First-principles data

formula & symmetry & system & functional & calculated band gap E$_g$ [eV] & experimental value \\
\hline
PuY$_3$Rb$_4$Se$_8$ & R$\bar{3}$m, No. 166 & - & HSE06 & 2.26 & - \\
bis(methylammonium) hexafluorosilicate (C$_2$H$_{12}$F$_6$N$_2$Si) & C2/c, No. 15 & - & GW (G0W0 from r2SCAN) & 11.25 & - \\
Al$_4$P$_3$As & Amm2, No. 38 & under biaxial strain of -3% in the (010) plane & r2SCAN & 1.26 & - \\
Rh$_4$Ba$_2$Si$_5$ & Cmcm, No. 63 & - & r2SCAN & 0.00 & - \\
Kr & P63/mmc & at 1 GPa & DD-RSH-CAM & 12.07 & Kr (Fm-3m) at ambient pressure: band gap 11.59 eV \\
Hg$_5$Se$_4$Te & Immm, No. 71 & lattice parameters set to Sn$_5$Se$_4$Te values & HSE06 & 0.00 & - \\
BeLiBO$_3$ & P$\bar{1}$, No. 2 & - & HSE06 & 8.15 & - \\
NbRu5 & Cmmm & - & PBEsol & 0.00 & - \\